Simulation summary

Formula & Space group & Case & Method & Remark & Result & measured \\
\hline
α-strontium bromide & - & - & r2SCAN+rVV10 shifted to the HSE06 gap & - & RI (long-wavelength limit) 1.84; high-frequency relative permittivity 3.38; index of refraction n for 589 nm light 1.87; birefringence Δn at long wavelengths 0.016; optical birefringence at 589 nm 0.017; reciprocal dispersive power 34 & - \\
orthorhombic dicobalt silicide & - & - & DFT-r2SCAN & - & V/N 10.4 Å^3/atom & volume 10.89 Å³/atom (diffraction) \\
Ir-Cu compound IrCu$_{8}$ & I4/mmm, #139 & +1.5% uniaxial deformation along [110], cell otherwise fixed & DFT-r2SCAN & - & average nearest-neighbor distance 2.533 Å; d$_{min}$(Ir–first shell) 2.582 Å; longest Ir bond length in the first coordination shell 2.601 Å & - \\
zinc gold fluoride ZnAu$_{2}$F$_{8}$ & P2$_{1}$/c, #14 & iron substituting for zinc (FeZn) & r2SCAN with HSE06 band edges & - & number of unpaired electrons per defect of charge +1 5; number of unpaired electrons per defect of charge 0 4 & - \\
PuSnOSe2 & P4/nmm & - & r2SCAN+rVV10 & - & spontaneous magnetization 0.48 T; electron spin polarisation at ε$_{F}$ 63 % & - \\
Y6IrAg5 & Cmmm & - & DFT-r2SCAN & - & C$_{11}$ 121 GPa; C$_{12}$ 56.0 GPa; C$_{13}$ 62.5 GPa; C$_{22}$ 120 GPa; C$_{23}$ 63.5 GPa; C$_{33}$ 108 GPa & - \\
cubic TaN (100)/hexagonal SrP (10$\bar{1}$0) & - & - & r2SCAN+rVV10 & this method failed a lab check: work of separation & ideal work of separation 1.61 J/m² & - \\
K$_{3}$BAs$_{2}$ & C2/c, #15 & beryllium substituting for boron (BeB) & r2SCAN+rVV10 with HSE06 band edges & further charges may be stable & ε(1-/0) − E$_{v}$ 0.94 eV; E$_{c}$ − ε(1-/0) 1.16 eV & - \\
a-Fe$_{73}$Hf$_{15}$Si$_{12}$ & - & - & DFT-r2SCAN & a learned potential made the glass; some cells are partly ordered & isochoric specific heat capacity from harmonic phonons at 500 K 0.341 kJ/(kg K); isochoric specific heat capacity from harmonic phonons at 600 K 0.344 kJ/(kg K) & - \\
Ti-Fe-Ga compound TiFeGa$_{2}$ & P4/mmm, #123 & - & DFT-r2SCAN & - & N(E$_{F}$) 0.27 per eV per atom & - \\
Mg-Zr compound Mg$_{3}$Zr$_{2}$ & R$\bar{3}$m, #166 & (0001) slab, film thickness 12.9 Å & DFT-HSE06 & doubtful: it includes the strain energy of another functional's geometry & surface energy 2.28 J/m² & - \\
FeB (iron monoboride) & Cmcm, #63 & - & DFT-r2SCAN & - & maximum local moment m$_{max}$ 1.99 Bohr magnetons; spontaneous magnetization 1.39 T; absolute DOS spin polarization at E$_{F}$ 48 %; magnetic energy difference ΔE = E$_{other}$ − E$_{FM}$ (lowest-energy other order) 40 meV per magnetic atom & FeB (Pnma): ordered moment 1.1 μB (for Fe, 4 K, magnetisation), saturation moment per atom 0.56 μB (extrapolated to 0 K) \\
Cu$_{3}$CaGe$_{4}$O$_{12}$ & Im$\bar{3}$, #204 & - & r2SCAN+U+rVV10 & - & V/N 9.3 Å^3/atom & - \\
AgInW$_{2}$O$_{8}$ (silver indium tungstate) & P2/c, #13 & interstitial hydrogen atom (H$_{\mathrm{i}}$) & r2SCAN with HSE06 band edges & - & no-phonon line energy for hole trapping by the defect in charge state 0 2.80 eV; reorganization energy for hole capture by the q = 0 defect 0.71 eV; mean energy of the phonons coupled to hole capture by a centre of charge 0 77 meV; S (Huang–Rhys, lower bound) for h⁺ capture at q = 0 9.3; classical activation barrier to radiationless hole capture at a centre of charge 0 1.53 eV; emission maximum assuming radiative hole capture by a center of charge 0 2.09 eV & - \\
LaK$_{3}$Te$_{2}$O$_{9}$ & P6$_{3}$/mmc, #194 & - & DFT-HSE06 & - & high-frequency relative permittivity 3.04; index of refraction 1.74; linear birefringence 0.068; below-gap reflectance 0.073; α$_{el}$ 23.3 Å³ per formula unit & - \\
tin titanium oxide Sn$_{2}$TiO$_{4}$ & P$\bar{3}$m1, #164 & - & evGW0@r2SCAN & - & calculated minimum direct energy gap 3.132 eV & Sn2TiO4 (P42/mbc): band gap 1.5 eV (powder, surface photovoltage spectroscopy) \\
SrLa3Co2Ti2O12 & C222 & - & r2SCAN+U & - & Ti–O nearest-neighbor distance 1.92 Å; Co–O nearest-neighbor distance 2.00 Å; La–O nearest-neighbor distance 2.51 Å; Sr–O nearest-neighbor distance 2.60 Å & - \\
metamunirite (sodium metavanadate) & - & - & DFT-r2SCAN & - & C$_{44}$ 34.6 GPa; C$_{55}$ 15.4 GPa; C$_{66}$ 22.0 GPa & - \\
tantalum niobium sulfide Ta$_{3}$NbS$_{6}$ & P6$_{3}$22, #182 & - & DFT-r2SCAN & - & magnetization M 0.00 μB/atom & - \\
Ga$_{2}$Rh$_{2}$ZrHfMg$_{2}$ & Fmm2, #42 & - & r2SCAN+rVV10 & doubtful: it includes the strain energy of another functional's geometry & relative energy vs. the P$\bar{4}$m2 ordering with 100% heteroatomic pairs 32.58 meV per atom & - \\
C1b SnPtMn & - & - & r2SCAN, from the optical spectrum & - & Drude plasma energy ħω_p 6.36 eV & - \\
CaSbF$_{5}$ & Pbcm, #57 & - & DFT-r2SCAN & - & V/N 13.8 Å^3/atom & - \\
KPbMnCl5 & C2/c & - & r2SCAN+U+rVV10 shifted to the HSE06 gap & - & refractive index nearly perpendicular to (100) at a wavelength of 589 nm 1.80; 589 nm refractive index for polarization 6° off the c-axis 1.82; index of refraction for b-polarized light (589 nm) 1.82 & - \\
SnPbSeS & Cm, #8 & - & vdW-DF3-opt2 & - & interlayer slip barrier per unit area 2.24 meV Å⁻² & - \\
V-Fe-Ga compound VFe$_{4}$Ga & Cmmm, #65 & - & DFT-r2SCAN & - & principal component of the electric field gradient at the vanadium site -1.80 ×10²¹ V/m²; asymmetry parameter of the electric field gradient at V 0.59; V NQCC (absolute value) 2.26 MHz; frequency of the uppermost V NQR line 0.466 MHz; principal component of the electric field gradient at the gallium site 1.37 ×10²¹ V/m²; asymmetry parameter of the electric field gradient at Ga 0.33 & - \\
radium tin iodide Ra$_{4}$SnI$_{4}$ & C2/m, #12 & - & r2SCAN+rVV10 & - & average Bader volume of Ra 37.2 Å³; average Bader volume of Sn 67.9 Å³; average Bader volume of I 54.6 Å³ & - \\
Ta5Nb3C2N2 & P3m1 & neutral Nb vacancy (site 2 of 3), 48-atom cell, from the pure elements & DFT-HSE06 & doubtful: it includes the strain energy of another functional's geometry & E$_{f}$ 3.49 eV & - \\
Ti-Zn-Al compound Ti$_{6}$ZnAl & P4/mmm, #123 & - & DFT-r2SCAN & - & worst-axis ρ$_{0λ}$ 18.6 ×10⁻¹⁶ Ω m² & - \\
BaSr$_{2}$OsO$_{8}$ & P2/m, #10 & - & DFT-r2SCAN & - & m$_{h}$* at 16° from [10$\bar{1}$] 3.6 m₀; m$_{h}$* at 11° from [101] 4.7 m₀; b-axis hole mass m$_{h}$,b 8.0 m₀ & - \\
MnHfN2 & Pna21 & - & DFT-r2SCAN & - & magnetization M 0.00 μB/atom & - \\
AgGaSiS4 & I-4 & Si vacancy & DFT-HSE06 & further charges may be stable & ε(0/2+) − E$_{v}$ 0.68 eV; E$_{c}$ − ε(0/2+) 2.88 eV; ε(2-/0) − E$_{v}$ 2.29 eV; E$_{c}$ − ε(2-/0) 1.26 eV; ε(4-/2-) − E$_{v}$ 3.08 eV; E$_{c}$ − ε(4-/2-) 0.48 eV & - \\
SnCdCuAgSeS$_{3}$ & P1, #1 & (010) in-plane biaxial strain of +1.5% & DFT-r2SCAN & - & lowest ω$_{opt}$(Γ) (< 0 if imaginary) 43.81 1/cm & - \\